Computed values

With an optimally tuned hybrid with spin-orbit coupling, we obtain for Zn2Mo3O8 [P63mc, no. 186] (using the r2SCAN+U-optimized structure) a calculated least direct gap of 2.97 eV. When Zn2Mo3O8 (P63mc) is measured, the smallest direct gap is 1.9 eV (single crystal, photoelectrochemical photocurrent spectrum). With r2SCAN, we obtain for ScNbGe [I4/mmm, no. 139] a resistivity times mean free path along worst axis of 39.9 ×10⁻¹⁶ Ω m². Calculations on BiMnO(PO4) [P21/c, no. 14] with r2SCAN+U yield a net magnetic moment of 0.00 μB/atom. Calculations on SrS2 [Immm] with PBEsol (remark: without LO-TO splitting) yield a highest zone-center phonon frequency of 464 cm-1. As measured, SrS2 (C2/c) has a highest zone-centre phonon of 474 cm⁻¹ (nanostructure, Raman).